Calculated properties

Calculations on barium cerate (Pnma, No. 62) with HSE06 yield a computed minimum vertical gap between the valence and conduction bands of 4.13 eV, a computed SOC-corrected band gap of 3.85 eV and a computed minimum vertical band gap in the presence of SOC of 3.85 eV. Experiment gives it a band gap of 4.1 eV (optical absorption) and an optical gap of 3.1 eV (powder, onset of absorption edge, air-annealed, optical transmission). Calculations on C3H6AgClN4 (Pnma, No. 62) with r²SCAN+rVV10 yield an elastic constant C44 of 2.6 GPa, an elastic constant C55 of 17.1 GPa and an elastic constant C66 of 4.4 GPa. With PBEsol+DMFT at 600 K with a fixed double counting, we obtain for Ti4Mn6GeSi (P-3m1, No. 164) (double counting: fixed, bands: pbesol, kelvin: 600) a magnetic-ion character at the poorer band edge in DMFT, set to 0 if gapless or if a wide band determines the gap of 0.00 %. With HSE06, we obtain for MgMn2V2O8 (Amm2, No. 38) a magnitude of the largest Mn magnetic moment within atomic spheres of 4.16 Bohr magnetons. Calculations on cubic trivanadium silicide with vdW-DF2 yield a formation energy of -0.27 eV atom⁻¹. As measured, it has a formation enthalpy of -154.9 kJ/mol (cubic). Calculations on C4H17N8O4PS2 (P-1) with r²SCAN with spin–orbit coupling yield a spin-orbit-induced spin splitting in the valence band of 0.00 meV, a spin-splitting coefficient αVB of 0.00 eV Å, a spin-orbit-induced spin splitting in the conduction band of 0.00 meV and a spin-splitting parameter α of the conduction band of 0.00 eV Å. Calculations on Ca3(BO3)P (P63/mmc, No. 194) with r2SCAN yield a high-frequency dielectric constant ε∞ of 4.56, an ionic permittivity of 8.75, a refractive index of 2.14, a double refraction of 0.118, a sub-bandgap reflectance of 0.131 and an electronic polarizability volume of 17.0 Å³ per formula unit. With r²SCAN with HSE06 band edges, we obtain for an O vacancy in ilmenite-type CuVO3 (R-3, No. 148) (remark: further charges may be stable) a (+/2+) thermodynamic transition level above the valence band edge of 0.88 eV and a (+/2+) thermodynamic transition level below the conduction band edge of 0.57 eV. With r²SCAN+U, we obtain for crednerite CuMnO2 an effective hole mass parallel to b of 1.2 m0, a mh* (26° from c*) of 2.9 m0 and a hole mass 26° off the a-axis of 5.4 m0. Calculations on Y4Mn3Ga4Al (R3m) with r2SCAN yield a magnetic moment per atom of 0.00 μB per atom. With r2SCAN, we obtain for Cs2RuF8 (C2/m) a formation energy of -2.26 eV atom⁻¹. Calculations on amorphous Al49Si41Sc10 oxide with a learned potential yield a mass density ρm of 2.665 g/cm³, an atom density of 76.830 atoms/nm³ and a cation coordination number (average) of 4.322. Calculations on SnSi2O6 (Ima2, No. 46) with r2SCAN yield a lowest zone-centre optic mode frequency (negative when imaginary) of -62.40 cm-1. Calculations on Ag3AuSe2 (I4132, No. 214) with r²SCAN shifted to the HSE06 gap yield a long-wavelength refractive index of 3.39, a high-frequency dielectric constant ε∞ of 11.5, an optical constant n at 589 nm of 3.29, a photon energy hν at the 1 per micron onset of direct absorption of 1.02 eV, a computed optical absorption onset relative to Eg of 0.13 eV and a photon energy hν at the 10 per micron onset of direct absorption of 1.57 eV. Calculations on ZrTiMn4 (F-43m) with PBEsol yield a magnetic moment per atom of 0.40 μB per atom. Calculations on Sn3Se4Te2 (P-3m1) (+1.6% uniaxial strain along [11-20]) with r²SCAN+D3(BJ) yield a lowest zone-centre optic mode frequency (negative when imaginary) of 17.14 cm-1. With r²SCAN, quasi-harmonic to first order, we obtain for Sr2RuH6 (Fm-3m, No. 225) a mean linear thermal expansion coefficient at 300 K from r2SCAN of 16.9 10⁻⁶/K, a thermodynamic Gruneisen parameter γth at T = 300 K from the r2SCAN meta-GGA of 1.46 and a r2SCAN thermal pressure coefficient at 300 K of 2.45 MPa/K. Calculations on CaZn4 (Cmcm) with r2SCAN yield an energy width ΔE of the hyperbolic window of 0.00 eV and a ⟨ε2^inter⟩ (800–2500 nm) of 41. With r2SCAN, we obtain for Cu4CdZnSn2S8 (P-42m, No. 111) a dω_max/dP of 5.9 cm-1/GPa, a Grueneisen coefficient of the highest-lying vibrational mode of 1.23, a lowest Grüneisen parameter among modes from 50 cm-1 upward of -1.4 and a modulus of volume elasticity of 74 GPa. Calculations on a neutral N vacancy in InAlN2 (Pna21, No. 33) (under N-rich growth conditions, 4a site at x = 0.06, y = 0.6, z = 0.35) with r2SCAN yield an unrelaxed defect formation energy of 3.44 eV. With r²SCAN+rVV10 with HSE06 band edges, we obtain for a Sb vacancy in Bi3SbTe6 (R-3m, No. 166) (Δμ at the growth limit of lowest defect ΔHf) an energy of formation for net charge +3 with the electron chemical potential at the VBM of 1.64 eV, an energy of formation for net charge +2 with the electron chemical potential at the VBM of 1.41 eV, an energy of formation for net charge +1 with the electron chemical potential at the VBM of 1.10 eV, an energy of formation for net charge 0 with the electron chemical potential at the VBM of 1.72 eV and an energy of formation for net charge -3 with the electron chemical potential at the VBM of 1.82 eV. Calculations on Na2CaLaF8 (Pmmm, No. 47) with r2SCAN yield a Vzz(Na) of 0.22 ×10²¹ V/m², an electric field gradient asymmetry η at the sodium nucleus of 0.63, a Na quadrupolar coupling constant CQ (absolute value) of 0.562 MHz, a highest zero-field quadrupole resonance frequency of the Na nuclei of 0.299 MHz, a Vzz(Ca) of 1.22 ×10²¹ V/m² and an electric field gradient asymmetry η at the calcium nucleus of 0.35. Calculations on Zr3Ni2Si3 (Cmcm) with r2SCAN yield a resistivity × MFP, worst axis of 29.2 ×10⁻¹⁶ Ω m². With HSE06, we obtain for the Ba2Al6O11 (001) surface (Pnnm, No. 58) (terminated by 2 O (out of AlO4), with 2 Al beneath, from the bulk band edges) an E_vac − E_VBM of 7.21 eV. Calculations on TaRuRhGa (I-4m2, No. 119) with r2SCAN yield a volume of 14.7 Å3/atom. With r2SCAN, we obtain for Mn2AlCr3Se8 (R-3m) (at 300 K) a lattice thermal conductivity κL of an individual 100 nm crystallite along the a axis of 4.8 W/m-K, a b-axis κph within one 100 nm crystallite of 4.8 W/m-K and a κL ∥ c (within one 100 nm grain) of 4.7 W/m-K. With r2SCAN, we obtain for Mn3Co2Ge5 (P21/m, No. 11) a formation energy of -0.09 eV atom⁻¹. With r²SCAN+rVV10, we obtain for the wurtzite cadmium selenide (10-10) surface (P63mc, No. 186) (CdSe-terminated, with CdSe beneath) a surface relaxation Δz of the outer Cd atoms (relative to the slab center, outward positive) of -0.64 Å and a surface relaxation Δz of the outer Se atoms (relative to the slab center, outward positive) of 0.22 Å. With r2SCAN, we obtain for AuAsO4 (I-4, No. 82) a Frohlich constant for electrons of 1.59, a binding energy of the electron polaron of 124 meV, a Fröhlich polaron coupling constant for holes of 2.32 and an average energy of the polar longitudinal-optic modes of 77 meV. Calculations on MnRu2Al5 (I4/mmm) with SCAN+rVV10 (remark: doubtful: it includes the strain energy of another functional's geometry) yield a formation energy of -0.65 eV atom⁻¹. With r2SCAN, we obtain for Zn2GeSiAs4 (I-4) a high-frequency dielectric constant ε∞ of 12.1, an ionic permittivity of 1.63, a refractive index of 3.48, a double refraction of 0.043, a sub-bandgap reflectance of 0.307 and an electronic polarizability volume of 33.1 Å³ per formula unit. With r²SCANh, we obtain for Mg14NiSn16SiP32 (P1) a volume of 24.3 Å3/atom.